Calculated properties

With r2SCAN+rVV10, we obtain for Ag1 Br5 La1 Rb1 (C2/c) a volume of 37 A^3/atom.

Calculations on TaIr8Al27 (C2/m) (middle pair) with r2SCAN+SOC yield a density of electronic states g(E) within roughly 0.4 eV on either side of the Fermi level of 0.178 states/eV per atom.

With HSE06 hybrid DFT, we obtain for Pt3 Se4 (C2/m) a volume of 20 A^3/atom.

With r2SCAN+rVV10, we obtain for Cl9 S1 Sb1 (C2/m) an average partial charge on antimony by Bader partitioning of 2.36 e, an average partial charge on sulfur by Bader partitioning of 0.97 e and an average partial charge on chlorine by Bader partitioning of -0.37 e.

With vdW-DF2, we obtain for MgVO3 (Cmcm) a net magnetization of 0.2 Bohr magnetons per atom.

Calculations on Ga2 O7 Rb2 Sb2 (P-3m1) with r2SCAN meta-GGA yield a mean Bader basin volume V_Bader of Rb of 25.7 Å3, a mean Bader basin volume V_Bader of Ga of 9.2 Å3, a mean Bader basin volume V_Bader of Sb of 27.4 Å3 and a mean Bader basin volume V_Bader of O of 17.5 Å3.

With r2SCAN with HSE06 band edges, we obtain for P on the N site (P_{N}) in C3 N6 Sc2 (R-3c) (remark: further charges may be stable) an unpaired-spin count for q = +4 of 0.00, an unpaired-spin count for q = +2 of 0.00, an unpaired-spin count for q = +1 of 1 and an unpaired-spin count for q = 0 of 0.00.

Calculations on MnPd10 (C2/m) with r2SCAN meta-GGA yield a net magnetization of 0.7 Bohr magnetons per atom.

With r2SCAN meta-GGA, we obtain for Fe3 N1 Ni1 (Pm-3m) a saturation magnetisation μ_0M_s of 1.94 T and a DOS spin polarization at EF of -72 %. Measurements on Fe3 N1 Ni1 (Pm-3m) find a saturation moment per atom of 1.43 μB (powder).

With r2SCAN+rVV10, we obtain for Pnma Sr2Si(001) on Pnnm InS(100) an ideal work of separation (W_sep) of 1.24 J/m^2, a shortest distance across the interface of 2.26 Å and a potential step due to the interface dipole of -3.20 eV.

Calculations on mobile holes (h⁺) in Cs1 S2 Tb1 (P63/mmc) with HSE06 hybrid DFT yield a thermopower at 900 K for a doping level of 1e+18 cm⁻³ of 759 uV/K, a thermopower at 900 K for a doping level of 1e+19 cm⁻³ of 561 uV/K, a thermopower at 900 K for a doping level of 1e+20 cm⁻³ of 364 uV/K and a thermopower at 900 K for a doping level of 1e+21 cm⁻³ of 180 uV/K.

Calculations on As3 Ga5 P1 Sb1 (R3m) (+0.75% axial strain in the [11-20] direction) with DFT (PBEsol) yield a minimum optical phonon frequency ω_min at the Γ point (imaginary modes negative) of 37.53 1/cm.

With HSEsol, we obtain for C14 ScOs2 a spin moment at the Os site of 0.20 μ_B.

Calculations on Bi2 Si1 Zn1 (I-42d) with PET-OMAD-S (machine-learned potential) yield an enthalpy of formation of 0.2 eV atom⁻¹.

With r2SCAN with HSE06 band edges, we obtain for interstitial H (H_{i}) in cubic Y2O3 (Ia-3) (growth conditions most conducive to defect formation) an E_form at the VBM (q = +1) of -1.97 eV and an E_form at the VBM (q = -1) of 4.79 eV.

With r2SCAN meta-GGA, we obtain for Gd1 Li3 Sb2 (P-3m1) an in-plane (ab) hole effective mass of 1.1 m_0 and an effective hole mass along the crystallographic c axis of 0.14 m_0.

Calculations on a neutral vanadium-on-Sc antisite defect in O4 Sc1 V1 (P2/c) (48-atom simulation cell, with respect to the elemental phases) with BLYP (remark: doubtful: it includes the strain energy of another functional's geometry) yield an energy of formation of 3.7 eV.

Calculations on ilmenite-type MnSnO3 (300 K) with r2SCAN+U yield a 100 × F_cubic/F_harmonic at classical thermal displacements of 15, a four-phonon share of heat-carrying phonon scattering in per cent of 8 and a tunnelling contribution as a percentage of thermal conductivity of 4.

Calculations on the SiGe (71.875% Ge)–Ge heterointerface, strained to Ge (001) with HSE06+SOC yield a ΔEc (Ge relative to Si0.28125Ge0.71875) of 0.113 eV, a ΔEv (Si0.28125Ge0.71875 relative to Ge) of -0.172 eV, a computed band gap Eg of Si0.28125Ge0.71875 of 0.774 eV and a computed band gap Eg of Ge of 0.716 eV.

Calculations on Br6 Ge1 Rb2 Sr1 (P21/c) with r2SCAN+rVV10 yield a main component Vzz of the EFG tensor at Rb of -1.48 ×10²¹ V/m², an EFG asymmetry parameter η at the Rb site of 0.13, an abs(CQ) for Rb of 4.78 MHz, a highest NQR transition frequency for Rb of 2.39 MHz, a main component Vzz of the EFG tensor at Sr of 0.77 ×10²¹ V/m² and an EFG asymmetry parameter η at the Sr site of 0.42.

With r2SCAN meta-GGA, we obtain for Ni14PtGe (Amm2) a saturation magnetisation μ_0M_s of 0.63 T and a DOS spin polarization at EF of -71 %.

Calculations on Hf1 S6 Se4 Sn4 (P3m1) ((0001) biaxial strain, ε = +1.5%) with r2SCAN+D3(BJ)-ATM yield an elastic strain energy of 4.976 meV/atom and a mean in-plane normal stress in the tension-positive convention of 2.136 GPa.

With HSE06 hybrid DFT, we obtain for K2TeS3 (P21/c) a computed Eg (direct) of 3.36 eV and a computed band gap with SOC of 3.28 eV.

With r2SCAN meta-GGA, we obtain for Hf4 Rh5 Zr1 (P4/mmm) a hafnium 5d occupation number per atom of 2.8, a mean energy of the filled hafnium 5d states measured from the Fermi level of -3.38 eV, a zirconium 4d occupation number per atom of 2.9, a mean energy of the filled zirconium 4d states measured from the Fermi level of -2.44 eV, a rhodium 4d occupation number per atom of 8.3 and a mean energy of the filled rhodium 4d states measured from the Fermi level of -3.38 eV.

Calculations on the (100) surface of Zr4Ge2Bi (Cmce) with r2SCAN meta-GGA yield a surface energy per unit area of 0.7 J/m^2.

With r2SCAN+SOC, we obtain for Fe2 Mn1 Pd9 (P4/mmm) a spin magnetization of 0.92 T.

With HSE06+D3, we obtain for Al1 In1 Sb2 (I-42d) a computed bandgap of 1.6 eV.

With r2SCAN meta-GGA, we obtain for the (102) surface plane of O4 S3 Sc4 (Amm2) (outermost layer half a layer of S, subsurface O) a mean surface excess energy per unit area of 1.05 J/m^2 and a mean tensile surface stress averaged over in-plane directions of 1.8 N/m.

Calculations on Al4 O3 Zr9 (P63/mmc) with r2SCAN meta-GGA yield a bare Drude plasma energy of 1.80 eV, a lowest bare plasma energy over all polarisations of 1.64 eV, a lowest bulk plasmon energy of 15.58 eV, a fraction of incident sunlight absorbed by an opaque specimen of 45 %, a visible light transmittance of a 10 nm film of 21 % and a bandwidth of hyperbolic dispersion of 0.00 eV.

Calculations on Ge1 P1 Ta4 (P4/mcc) with r2SCAN meta-GGA yield a mean Bader basin volume V_Bader of Ta of 15.9 Å3, a mean Bader basin volume V_Bader of Ge of 17.2 Å3 and a mean Bader basin volume V_Bader of P of 15.6 Å3.

With r2SCAN meta-GGA, we obtain for TaIr7 (Fm-3m) a density of electronic states g(E) within roughly 0.2 eV on either side of the Fermi level of 0.758 states/eV per atom.

Calculations on Nb1 Re2 Zr1 (P4/mmm) ([100], [001] shear strain component = +2.25%) with PET-OMAD-S (machine-learned potential) yield a minimum optical phonon frequency ω_min at the Γ point (imaginary modes negative) of 121.3 1/cm.